Task: estimate the r2SCAN+rVV10 result for C5H2NBrCl4 [P1].
Answer: ρ 2.13 g cm⁻³, formation energy with respect to competing phases 229 meV per atom and cohesion energy 4.26 eV/atom

Task: estimate the r²SCAN result for LiAlSeBr<sub>2</sub> [C222<sub>1</sub>] (gap: HSE06, wavelength: 589, thickness: 500).
Answer: calculated Kane energy at the minimum direct band gap 2.54 eV

Task: estimate the r²SCAN result for γ-dimagnesium silicate.
Answer: bulk elastic modulus 192 GPa
In the lab, Mg2SiO4 (Fd-3m) shows a bulk modulus of 182 GPa (ringwoodite, isothermal, high-pressure XRD).

Task: estimate the revPBE result for TiNbCP [P4/mmm].
Answer: mean density of states in a window of roughly ±0.2 eV centred on E<sub>F</sub> 0.494 states/eV per atom and average Fermi velocity 5.963 10⁵ m/s

Q: What does HSE give for Y<sub>4</sub>BiO<sub>4</sub>Br [Imma]?
A: The calculated bandgap energy is 1.88 eV.

Q: What does GGA-PBE give for TiSnO3 [C2/m]?
A: The net magnetization is 0.00 μ_B/atom.

Task: estimate the r²SCAN result for Li<sub>2</sub>CuP [P6<sub>3</sub>/mmc].
Answer: ρ 3.36 g cm⁻³, formation energy with respect to competing phases -55 meV per atom and density of states at the Fermi energy 0.08 per eV per atom

Q: What does HSE give for Li<sub>2</sub>B<sub>2</sub>O<sub>5</sub> [C2]?
A: The calculated min. direct gap is 7.01 eV.

Q: What does r2SCAN+rVV10 give for Ta<sub>2</sub>VO<sub>6</sub>(AsO<sub>4</sub>) [P2<sub>1</sub>/c]?
A: The ρ is 5.08 g cm⁻³ and the cohesion energy is 6.34 eV/atom.

Q: What does PW91 give for D022 vanadium trialuminide (remark: doubtful)?
A: The mean density of states in a window of roughly ±0.2 eV centred on E<sub>F</sub> is 0.205 states/eV per atom.

Task: estimate the PBE+D3(BJ) result for Bi4S4BrCl3 [Pm].
Answer: mean bond length at the Br site for 2-fold coordination 3.042 Å and mean bond length at the Cl site for 2-fold coordination 2.917 Å

Task: estimate the r²SCAN result for Sr<sub>4</sub>CaPtPb<sub>2</sub> [Fmmm].
Answer: net magnetization 0.06 μ_B/atom

Q: What does r2SCAN+rVV10 give for a (001) slab of KHf<sub>3</sub>Pd<sub>5</sub> [P4/nmm]?
A: The surface energy σ is 0.27 J/m².

Task: estimate the GGA-PBEsol result for fluorite-type barium dichloride (at 6 GPa).
Answer: lowest q = 0 optical phonon frequency ν<sub>opt</sub> (minus sign if imaginary) 178.9 cm⁻¹, Tr(κ<sub>L</sub>)/3 at 300 K 8.552 W/(m·K) and directionally averaged lattice thermal conductivity at 300 K without isotope scattering 8.728 W/(m·K)

Task: estimate the GGA-PBE result for a 2D slab of HfTaSe<sub>4</sub> (biaxial strain ε<sub>∥</sub> = -1.5%).
Answer: lowest q = 0 optical phonon frequency ν<sub>opt</sub> (minus sign if imaginary) 66.22 cm⁻¹

Q: What does r²SCAN give for Eu2Rh3Au [R-3m]?
A: The ρ is 11.80 g cm⁻³, the formation energy with respect to competing phases is 18 meV per atom, the cohesion energy is 4.58 eV/atom and the density of states at the Fermi energy is 1.37 per eV per atom.

Q: What does GGA-PBEsol give for Au<sub>2</sub>HfAl [Fm-3m]?
A: The net magnetization is 0.00 μ_B/atom.

Task: estimate the GGA-PBE result for KSrP [P4/nmm].
Answer: ρ 2.40 g cm⁻³, formation energy with respect to competing phases 1 meV per atom and cohesion energy 2.71 eV/atom

Task: estimate the r²SCAN result for thorium hexaboride (ThB<sub>6</sub>) [Pm-3m].
Answer: ρ<sub>ph</sub>(300 K) along the best-conducting direction (r2SCAN) 6.67 micro-ohm cm

Task: estimate the r2SCAN+rVV10 result for MnS2 [Fd-3m].
Answer: mean atomic volume 18.2 A^3/atom
When MnS2 (Pa-3) is measured, the volume is 18.76 Å³/atom (diffraction).

Q: What does HSE give for ZnBeTe<sub>2</sub> [I-42d]?
A: The calculated min. direct gap is 2.83 eV.

Q: What does TASK give for c-boron monophosphide?
A: The calculated bandgap energy is 1.47 eV.
Experimentally, it has a band gap of 2.2 eV (powder, optical spectroscopy).

Task: estimate the r2SCAN+rVV10 result for bismuth fluoride (BiF<sub>3</sub>) [P-3m1].
Answer: mean atomic volume 16.3 A^3/atom
In experiments on BiF3 (Fm-3m), the volume is 12.09 Å³/atom (295 K, diffraction).

Q: What does r²SCAN give for FeCoIrAl [P4mm]?
A: The ρ is 11.08 g cm⁻³, the formation energy with respect to competing phases is 44 meV per atom, the cohesion energy is 5.61 eV/atom and the density of states at the Fermi energy is 0.23 per eV per atom.

Task: estimate the r²SCAN result for HfCo<sub>2</sub>Zn [Fm-3m].
Answer: net magnetization 0.00 μ_B/atom

Task: estimate the r²SCAN result for NaAsSe<sub>2</sub> [C2/c].
Answer: electronic contribution to the dielectric constant 7.94, min ω<sub>opt</sub>(Γ) 32 cm⁻¹, highest optical phonon frequency for q → 0 including the nonanalytic term 265 cm⁻¹ and mean wavenumber of the polar vibrational modes 34 cm⁻¹

Task: estimate the r2SCAN+rVV10 result for RbZn<sub>4</sub>Sb<sub>3</sub> [P4/mmm].
Answer: mean atomic volume 26.4 A^3/atom

Q: What does GGA-PBEsol give for W<sub>2</sub>RhAl<sub>5</sub> [P4/mmm]?
A: The intrinsic resistivity at 300 K is 60.7 micro-ohm cm.

Task: estimate the PBEsol+DMFT at 600 K with a fixed double counting result for WCoP [Pnma] (double counting: fixed, kelvin: 600).
Answer: percentage of magnetic-ion-derived states at the poorer edge of the DMFT gap E<sub>g</sub>, reported as 0 if E<sub>g</sub> is zero or set by a wide band 0.0 %

Task: estimate the r²SCAN result for filled skutterudite ThFe<sub>4</sub>P<sub>12</sub>.
Answer: formation enthalpy -0.60 eV/atom

Task: estimate the r²SCAN result for LiLaCdSb<sub>2</sub> [P3m1].
Answer: net magnetization 0.00 μ_B/atom

Q: What does r²SCAN give for Ti<sub>2</sub>AuB<sub>3</sub> [P-3m1]?
A: The ρ is 8.35 g cm⁻³, the cohesion energy is 6.13 eV/atom and the density of states at the Fermi energy is 0.274 per eV per atom.